Computed values

Experimentally, ZrPtGe (Pnma) has a volume of 16.91 Å³/atom (295 K, diffraction).
Q: What does hybrid DFT (HSE06) give for ZrPtGe in F-43m?
A: The volume is 19.4 Å³/atom.

Task: estimate the hybrid DFT (HSE06) result for Sr₄GeS₅ in I4 (at 1 GPa) (remark: without LO-TO splitting).
Answer: highest zone-center phonon frequency 276 cm-1

Q: What does DFT (r2SCAN) give for the barium–niobium anti-site defect pair in Ba₂Nb₁₅O₃₂ in R3̄ (charge: 0) (remark: ends as another defect, in which an exchanged atom lies far from the site that it was given)?
A: The energy to exchange two nearby atoms is 5.55 eV.

Task: estimate the DFT (r2SCAN) result for Y₃Cu₉Al₂ in Immm.
Answer: shear modulus 38.9 GPa, Young's modulus 104 GPa, Poisson ratio 0.34, density 6.64 g/cm³, hydrostatic bulk modulus 106 GPa and universal anisotropy index 0.27

Task: estimate the DFT (r2SCAN) result for HfPd₂ in I4/mmm.
Answer: elastic constant (C11) 199 GPa, elastic constant (C12) 185 GPa, elastic constant (C13) 129 GPa, elastic constant (C33) 259 GPa, elastic constant (C44) 65.7 GPa and elastic constant (C66) 101 GPa

Task: estimate the DFT (r2SCAN) result for Cu₂TiSn in P6₃/mmc.
Answer: mean Bader basin volume (Cu) 14.9 Å³, mean Bader basin volume (Ti) 11.4 Å³ and mean Bader basin volume (Sn) 21.2 Å³

Q: What does DFT (r2SCAN) give for V₂Ru₅Rh in I4/mmm?
A: The interband ε2 (0.5 eV) is 117, the interband ε2 (0.75 eV) is 70, the interband ε2 (1 eV) is 67, the interband ε2 (1.25 eV) is 64, the interband ε2 (1.5 eV) is 48 and the interband ε2 (2 eV) is 45.

Q: What does DFT (r2SCAN) give for ZrVFe in Amm2?
A: The states at the Fermi level per eV per atom of its element (Zr 4d) is 0.60, the states at the Fermi level per eV per atom of its element (V 3d) is 0.89 and the states at the Fermi level per eV per atom of its element (Fe 3d) is 0.49.

Q: What does DFT (r2SCAN) give for Y substituting for W (Y_W) in monoclinic wolframite-type CuWO₄ (1 in 4) (remark: not the ground state; doubtful: the moment doesn't fit the electron count, so bands are partly filled on this k-mesh)?
A: The net spin moment of the cell is 2.55 μB and the largest spin moment on one atom is 0.956 μB.

In experiments on TiO2 (P42/mnm), the band gap is 3.0 eV (rutile).
Q: What does hybrid DFT (HSE06) give for rutile TiO2 in P42/mnm?
A: The theoretical band gap is 3.44 eV.

Task: estimate the DFT (r2SCAN) result for TmBi₂O₄Br in P4/mmm.
Answer: nearest neighbours (Bi–O) 2.22 Å, nearest neighbours (Tm–O) 2.35 Å and nearest neighbours (Bi–Br) 3.47 Å

Task: estimate the MS-PBEl result for ordered Ga₀.₇₅Al₀.₂₅P₀.₅Sb₀.₅ in P3m1.
Answer: formation energy -0.20 eV/atom

Task: estimate the r2SCAN+rVV10 result for K₂NaAlBi₂ in Ibam.
Answer: theoretical least direct gap 1.01 eV and theoretical band gap with spin-orbit coupling 0.50 eV

Q: What does r2SCAN+rVV10 give for RbCaCuCl4 in P21/m?
A: The mean electron effective mass is 0.46 m_e.

Q: What does r2SCAN+rVV10 give for Ag₂AuSnSe₄ in I4̄2m?
A: The reflectance (450 nm) is 22 %, the reflectance (550 nm) is 17 %, the reflectance (633 nm) is 28 % and the reflectance (650 nm) is 29 %.

Q: What does r2SCAN with spin–orbit coupling give for electrons in TmAuSn in F-43m (remark: The undoped crystal's own electrons and holes change the coefficient by 10 μV/K or more up to 10²⁰ per cm³ at 300 K, up to 10²⁰ at 600 K and up to 10²⁰ at 900 K, and the second set's often at heavier doping and lower temperature too. Those values hang on the overlap, and on giving electrons and holes the same relaxation time. r2SCAN can close a real gap. In the DFT code and without spin-orbit coupling, HSE06 gives these bands a gap of 0.19 eV)?
A: The highest power factor over relaxation time (with a coefficient of at least 100 microvolt per K, 600 K) is 32 ×10¹⁰ W/(m K² s) and the highest power factor over relaxation time (with a coefficient of at least 100 microvolt per K, 900 K) is 56 ×10¹⁰ W/(m K² s).

Task: estimate the r2SCAN with HSE06 band edges result for N substituting for Se (N_Se) in CuBSeS in Cc.
Answer: transition level above valence band (0/-1) 0.07 eV and transition level below conduction band (0/-1) 2.31 eV

Q: What does hybrid DFT (HSE06) give for TlCuZrSe₂S in Cmcm?
A: The theoretical least direct gap is 1.23 eV, the theoretical band gap with spin-orbit coupling is 1.20 eV and the theoretical least direct gap with spin-orbit coupling is 1.20 eV.

Task: estimate the rSCAN result for Ti₂AlSb₃ in P4̄m2.
Answer: density of states within about 0.2 eV of the Fermi level 0.453 states/eV per atom

Task: estimate the r2SCAN+rVV10 result for ZnPdF₆ (011̄2) (R3̄) on Bi₂MgO₆ (101) (P4₂/mnm).
Answer: work of separation 0.955 J/m², shortest distance across 1.89 Å and interface dipole 1.40 eV

Q: What does DFT (PBEsol) give for Ru2Ge3 in C2/c (remark: doubtful: it relaxed to a cell whose proportions differ from the given one's by over 8%)?
A: The formation energy is -0.24 eV/atom.

In experiments on ZnSiP2 (I-42d), the size of the birefringence is 0.007 (at 2066 nm, 300 K) and the refractive index is 3.31 (at 600 nm, in the basal plane, 300 K).
Task: estimate the r2SCANh, of the electrons alone, at long wavelengths result for chalcopyrite ZnSiP₂.
Answer: birefringence 0.008 and refractive index 2.989

Task: estimate the r2SCAN+rVV10 result for BaGaBi₃ in Pmn2₁.
Answer: plasma frequency 3.01 eV, rms Fermi velocity 4.84 ×10⁵ m/s, resistivity times mean free path 28.8 ×10⁻¹⁶ Ω m², lowest plasma frequency 2.70 eV, highest plasma frequency 3.35 eV and resistivity times mean free path along best axis 24.4 ×10⁻¹⁶ Ω m²

Task: estimate the r2SCAN with HSE06 band edges result for the Au₃In/InGaAs₂ (110) contact (remark: this method failed its lab check).
Answer: electron barrier 0.14 eV and hole barrier 0.37 eV

Q: What does r2SCAN with HSE06 band edges give for Si on the N site (Si_N) in sinoite (Si₂ON₂) (remark: further charges may be stable)?
A: The zero phonon line (electron capture at charge 0) is 3.45 eV, the relaxation energy (electron capture at charge 0) is 1.04 eV, the mean phonon energy (electron capture at charge 0) is 71 meV, the lower bound on the Huang Rhys factor (electron capture at charge 0) is 14.7 and the emission peak if radiative (electron capture at charge 0) is 2.41 eV.

Q: What does DFT (r2SCAN) give for Ta₄Nb₂Ga₃C₃ in C2/c?
A: The volume is 14.3 Å³/atom.

Q: What does DFT (r2SCAN) give for BaTm2O4 in Pnma (at 600 K)?
A: The lattice thermal conductivity (a) is 2.8 W/(m K), the lattice thermal conductivity (b) is 5.3 W/(m K) and the lattice thermal conductivity (c) is 2.5 W/(m K).

Task: estimate the DFT (r2SCAN) result for RhPtP in F4̄3m.
Answer: nearest neighbours (Pt–P) 2.42 Å and nearest neighbours (Rh–P) 2.42 Å

Task: estimate the DFT (r2SCAN) result for the (110) double perovskite Ba₂TmNbO₆ surface (top layer 2 O, then Ba₂TmNbO₂).
Answer: surface energy 1.48 J/m2

Q: What does r2SCAN with HSE06 band edges give for Ge substituting for P (Ge_P) in tetragonal CdP₂ (site 8b at 0.19 0.71 0.43)?
A: The zero phonon line (electron capture at charge 0) is 1.35 eV, the relaxation energy (electron capture at charge 0) is 0.17 eV, the mean phonon energy (electron capture at charge 0) is 24 meV, the lower bound on the Huang Rhys factor (electron capture at charge 0) is 7.1, the classical barrier to nonradiative capture (electron capture at charge 0) is 2.05 eV and the emission peak if radiative (electron capture at charge 0) is 1.18 eV.

Experimentally, FePt (P4/mmm) has a net moment of 1.7 μB/atom.
Task: estimate the DFT (PBEsol) result for fct FePt (remark: in its own antiferromagnetic order).
Answer: net magnetic moment 0.00 μB/atom

Q: What does DFT (r2SCAN) give for BaLa₂Au₆ in P6/mmm?
A: The formation energy is -0.83 eV/atom.